{"formula": "orthorhombic TaNbN2(010) slab", "sg": "Pmc2_1", "case": "slab thickness = 11.5 Å", "xc": "PBE", "electronic DOS in a window of about ±0.2 eV centered on the Fermi energy [states/eV per atom]": 0.420}
{"formula": "monoclinic CeNbO4 (cerium niobate)", "sg": "C2/c", "xc": "HSE06", "calculated band-gap energy [eV]": 2.8, "observed": "optical gap = 3.25 eV (from a fit with excitons, not a Tauc plot, at room temperature, by diffuse reflectance, on a powder)"}
{"formula": "tetragonal Na2PtH4", "sg": "I4/mmm", "case": "under biaxial strain of -1% in the (001) plane", "xc": "r2SCAN", "cell volume per atom [Å³ per atom]": 13, "observed": "unstrained Na2PtH4 (I4/mmm): volume = 13.49 Å³/atom (diffraction)"}
{"formula": "LaScO3", "sg": "P-6m2", "case": "at 6 GPa", "xc": "PBEsol", "volume change [%]": -4.673}
{"formula": "Heusler TiCu2In", "sg": "Fm-3m", "xc": "LDA", "electronic DOS in a window of about ±0.2 eV centered on the Fermi energy [states/eV per atom]": 0.457, "mean magnitude of the group velocity on the Fermi surface [10⁵ m/s]": 4.655, "G_VRH [GPa]": 55.95, "Young's modulus (Voigt–Reuss–Hill average) [GPa]": 149.4, "elastic tensor component C11 [GPa]": 183.4, "elastic tensor component C12 [GPa]": 135.6}
{"formula": "orthorhombic KLiF2", "sg": "Pna2_1", "xc": "r2SCAN", "net magnetization [μB/atom]": 0.0}
{"formula": "cubic Sc4ReRu6As6", "sg": "Im-3m", "xc": "r2SCAN", "B0 [GPa]": 191}
{"formula": "ZrOF2·6H2O", "sg": "P2/m", "xc": "r²SCAN, of the electrons alone, at long wavelengths", "double refraction": 0.182, "optical refractive index": 1.534}
{"formula": "rutile GeO2", "sg": "P42/mnm", "case": "at 8 GPa", "xc": "PET-OMAD-S (machine-learned potential)", "B0 [GPa]": 264, "observed": "GeO2 (rutile, P42/mnm) at ambient pressure: bulk modulus = 265 GPa (single crystal, isothermal, K' assumed 4, diamond anvil cell XRD)"}
{"formula": "trigonal Li2ZrN2 (lithium zirconium nitride)", "sg": "P-3m1", "case": "under biaxial strain of -1.6% in the (0001) plane", "xc": "PBE", "average electron effective mass [m_0]": 0.65}
{"formula": "rhombohedral Cs2LiScCl6", "sg": "R-3m", "xc": "PBE", "enthalpy of formation [eV per atom]": -2.1}
{"formula": "W2CrB4", "sg": "Immm", "xc": "r2SCAN", "root-mean-square Fermi speed ⟨v_F²⟩^(1/2) [10⁵ m/s]": 3.49}
{"formula": "cubic Cs2CoCl6", "sg": "Fm-3m", "xc": "r²SCAN+U", "net magnetization [μB/atom]": 0.1}
{"formula": "rhombohedral Y2HfB6", "sg": "R-3m", "xc": "PBEsol", "polycrystalline longitudinal sound velocity [km/s]": 8.057, "vt (polycrystal) [km/s]": 5.224, "Debye temperature ΘD from the average sound velocity [K]": 765.8}
{"formula": "W2GeSi", "sg": "P-6m2", "xc": "PET-MAD-S 1.6 (machine-learned potential)", "G_VRH [GPa]": 142.3, "Young's modulus (Voigt–Reuss–Hill average) [GPa]": 350.6, "elastic tensor component C11 [GPa]": 323.6, "elastic tensor component C12 [GPa]": 131.2, "elastic tensor component C13 [GPa]": 152.7, "elastic tensor component C33 [GPa]": 478.5}
{"formula": "Ga6Te4SeS", "case": "two-dimensional crystal", "xc": "HSE06", "remark": "doubtful: it includes the strain energy of another functional's geometry", "mixing energy relative to isostructural Ga3Te2Se and Ga3Te2S sheets [meV/atom]": 0.449}
{"formula": "tetragonal ScTiN2", "sg": "P4/mmm", "case": "periodic 1/1 multilayer", "xc": "r2SCAN", "resistivity ρ at 300 K [μΩ cm]": 20}
{"formula": "rhombohedral BaPtF6 (barium hexafluoroplatinate)", "sg": "R-3", "xc": "HSE06", "calculated band-gap energy [eV]": 4.9}
{"formula": "hexagonal TiMoN2(11-20) slab", "sg": "P6_3/mmc", "case": "slab thickness = 7.2 Å", "xc": "PET-OMAD-S (machine-learned potential)", "surface energy [J m⁻²]": 2.5}
{"formula": "alpha-Zr2N2S", "xc": "mBJ", "average electron effective mass [m_0]": 0.46}
{"formula": "hexagonal KAuPo", "sg": "P6_3/mmc", "xc": "r2SCAN", "net magnetization [μB/atom]": 0.0}
{"formula": "tetragonal BaMgPF", "sg": "P4/nmm", "xc": "r2SCAN", "enthalpy of formation [eV per atom]": -2.3}
{"formula": "monoclinic CoVF8", "sg": "P2_1", "xc": "r²SCAN+U", "maximum local magnetic moment [μ_B]": 3.10, "spontaneous magnetization [T]": 0.00, "FM stabilisation energy against the most favourable competing order [meV per magnetic atom]": -101}
{"formula": "anti-CdCl2-type cesium oxide", "sg": "R-3m", "case": "under 3 GPa", "xc": "PBEsol", "calculated band-gap energy [eV]": 1.7, "observed": "Cs2O (R-3m) at ambient pressure: band gap = 2.0 eV (approximate)"}
{"formula": "BaSrF2Cl2", "sg": "Imma", "case": "+1.5% uniaxial strain along [001]", "xc": "PET-MAD-S 1.6 (machine-learned potential)", "strain energy [meV/atom]": 0.551, "σ_uniaxial (tensile > 0) [GPa]": 0.516}
{"formula": "orthorhombic BaRh", "sg": "Cmcm", "xc": "r2SCAN", "calculated band-gap energy [eV]": 0.0}
{"formula": "tetragonal BaCr(CO3)2", "sg": "I4/m", "xc": "r²SCAN+U", "cell volume per atom [Å³ per atom]": 14}
{"formula": "InAs (indium arsenide)", "case": "(110)-cut slab, ≈13 Å thick, As → Sb substitution at the outermost As sites", "xc": "PBEsol", "mean NN distance [Å]": 2.640, "thickness d from the bottommost to the topmost atom [Å]": 11.82, "substituent–host NN distance in the slab [Å]": 2.757}
{"formula": "tetragonal CsGaSe2", "sg": "I-4", "xc": "PBE", "crystal density [g/cm^3]": 4.50, "energy relative to competing phases [meV/atom]": 50, "crystal binding energy relative to isolated atoms [eV per atom]": 3.09}
{"formula": "Ge3Si", "sg": "P-4m2", "xc": "r2SCAN", "enthalpy of formation [eV per atom]": 0.0}
{"formula": "hexagonal CaTa4O11", "sg": "P6_322", "xc": "r2SCAN", "static dielectric constant": 38, "observed": "static permittivity = 30 (in the basal plane, LCR meter)"}
{"formula": "tetragonal Cu2WSe4 (copper tungsten selenide)", "sg": "I-42m", "xc": "r²SCAN+rVV10", "crystal density [g/cm^3]": 6.34, "crystal binding energy relative to isolated atoms [eV per atom]": 4.29}